- shandite-type Co3Sn2S2, (0001) biaxial strain, ε = +1%: TASK maximum local spin moment 1.304 μB [expt.: unstrained Co3Sn2S2 (rhombohedral shandite, R-3m): ordered moment = 0.3 μB (for Co, earlier transport measurements as cited)]
- Fe2VO5 (space group Cmcm): PBE+U maximum local spin moment 4.290 μB